## La<sub>3</sub>SnO (Cmmm)
r2SCAN+rVV10 results
absorption of a small sphere in water (400 to 700 nm): 21 μm²/μm³
absorption of a small sphere in water (700 to 1350 nm): 6.9 μm²/μm³

## Sc<sub>3</sub>Zn<sub>2</sub>Ga<sub>3</sub> (Cmcm)
r²SCAN results
shear modulus: 61.1 GPa
Young's modulus: 149 GPa
Poisson ratio: 0.22
density: 5.48 g/cm³
hydrostatic bulk modulus: 89.9 GPa
universal anisotropy index: 0.11

## Cs<sub>2</sub>RbV<sub>3</sub>F<sub>12</sub> (P-1), temperature: 300 K
r2SCAN+U results
frequency below which heat is carried (50%): 94 cm-1
frequency below which heat is carried (90%): 402 cm-1

## hafnium zirconium barium oxide glass (Hf<sub>0.79</sub>Zr<sub>0.15</sub>Ba<sub>0.06</sub>O<sub>1.94</sub>)
r2SCAN+rVV10 results
remark: a learned potential made the glass
electronic dielectric constant: 4.34
static dielectric constant: 20.4

## Ti<sub>5</sub>As<sub>2</sub> (P2<sub>1</sub>/m)
r2SCAN+rVV10 results
remark: the magnetic order is undecided
largest atomic moment: 0.47 μB
magnetisation: 0.00 T
size of the spin polarisation at Fermi level: 0.00 %
lead of parallel spins over the best other order: -4 meV per magnetic atom

## CoPdSn2 (P-3m1)
HSE06 results
density of states within about 0.2 eV of the Fermi level: 0.399 states/eV per atom
mean Fermi velocity: 9.020 10⁵ m/s

## chalcopyrite zinc tin phosphide (I-42d)
r²SCAN results
energy above hull: 0.0 meV/atom
cohesive energy: 3.15 eV/atom
density: 4.52 g/cm³
formation energy with spin-orbit coupling: -0.273 eV/atom
measured: density 4.53 g/cm³ (chalcopyrite, from lattice constants), formation enthalpy -86.6 kJ/mol

## barium metatantalate (P-31m)
r2SCANh results
net moment: 0.0 μB/atom

## CsMoO<sub>3</sub>F (I-42m), (211) surface plane
r2SCAN+rVV10 results
surface energy: 0.5 J/m2

## ordered TiS₀.₅Se₀.₅Te (P3m1)
r2SCAN+D3(BJ) results
energy of formation: -1.1 eV/atom

## KAgYCl5 (C2/c)
r2SCAN+rVV10 results
nearest neighbours (Ag–Cl): 2.55 Å
nearest neighbours (Y–Cl): 2.61 Å
nearest neighbours (K–Cl): 3.04 Å

## Sc<sub>4</sub>SnGeC<sub>2</sub> (P-6m2)
r²SCAN results
states at Fermi level with spin-orbit coupling: 0.22 per eV per atom

## NbWSi (P-62m)
r²SCAN results
net moment: 0.0 μB/atom

## LaMnRuAs<sub>2</sub> (I-4m2)
r²SCAN results
resistivity times mean free path along worst axis: 41.2 ×10⁻¹⁶ Ω m²

## Ti<sub>2</sub>WP<sub>2</sub> (P4/mbm)
r²SCAN results
computed band gap with spin-orbit coupling: 0.00 eV

## RbNaCdSnS<sub>4</sub> (I-4)
HSE06 results
computed smallest direct gap: 3.023 eV

## MgNi<sub>2</sub>Sn (P6<sub>3</sub>/mmc)
r²SCAN results
plasma frequency: 5.18 eV
rms Fermi velocity: 5.74 ×10⁵ m/s
resistivity times mean free path: 10.7 ×10⁻¹⁶ Ω m²
lowest plasma frequency: 5.11 eV
highest plasma frequency: 5.31 eV
resistivity times mean free path along best axis: 9.80 ×10⁻¹⁶ Ω m²

## Lu3ScO6 (R-3)
HSE06 results
computed band gap: 6.0 eV

## Ag<sub>3</sub>CuO<sub>2</sub> (R-3m)
r²SCAN results
energy of formation: -0.3 eV/atom

## cubic perovskite cesium calcium fluoride (Pm-3m), H at an interstitial site
r2SCAN with HSE06 band edges results
zero phonon line (hole capture at charge -1): 5.67 eV
relaxation energy (hole capture at charge -1): 2.15 eV
mean phonon energy (hole capture at charge -1): 31 meV
lower bound on the Huang Rhys factor (hole capture at charge -1): 68.6
emission peak if radiative (hole capture at charge -1): 3.52 eV

## Sc<sub>5</sub>AgAu<sub>4</sub> (P4/mmm)
r²SCAN results
remark: metallic, and in good metals electrons carry most of the heat
bulk over shear modulus: 2.69
longitudinal sound speed: 4.15 km/s
transverse sound speed: 2.07 km/s
mean sound speed: 2.32 km/s
Debye temperature: 257 K
minimum lattice thermal conductivity: 0.64 W/(m K)

## Mg<sub>3</sub>MnSe<sub>4</sub> (Pmn2<sub>1</sub>)
r2SCAN+rVV10 results
gap slope with pressure: 62.7 meV/GPa
computed gap slope with log volume: -3.26 eV
computed least direct gap slope with log volume: -3.26 eV
log moment slope with log volume: 0.03
hydrostatic bulk modulus: 52.0 GPa

## TlTeS (P1), +2.25% biaxial strain parallel to (001)
HSE06 results
volume: 34 Å³/atom

## La<sub>2</sub>Sc<sub>3</sub>Ni<sub>5</sub> (P6<sub>3</sub>/mmc)
r²SCAN results
energy of formation: -0.2 eV/atom

## Cs<sub>2</sub>TiBr<sub>4</sub>F<sub>2</sub> (C2/m)
HSE06 results
computed least direct gap: 2.88 eV
computed band gap with spin-orbit coupling: 2.80 eV

## cubic antiperovskite Ba<sub>3</sub>SnO
PBEsol+D3 results
volume: 31 Å³/atom
measured: volume 32.34 Å³/atom (diffraction)

## ordered Sr<sub>0.5</sub>Ca<sub>0.5</sub>O (R-3m), neutral Ca monovacancy, Ca-rich conditions
r²SCAN results
unrelaxed formation energy: 9.89 eV

## Ce<sub>6</sub>Si<sub>4</sub>S<sub>17</sub> (P-1)
PBE+D3 results
net moment: 0.1 μB/atom

## Cs<sub>2</sub>CaCrI<sub>6</sub> (C2/m)
r2SCAN+U+rVV10 results
energy above hull: 12 meV/atom
density: 4.41 g/cm³
formation energy with spin-orbit coupling: -1.441 eV/atom

## Ga<sub>2</sub>AlBP<sub>4</sub> (R3m)
GGA-PBEsol results
lowest optical phonon at the zone centre (negative if imaginary): 68.12 cm⁻¹

## Zr<sub>2</sub>Rh<sub>3</sub>Zn (P-3m1)
r²SCAN results
interband ε2 (3 eV): 18
interband ε2 (5 eV): 14

## SmNiIn (P-62m)
r²SCAN results
bulk modulus: 88 GPa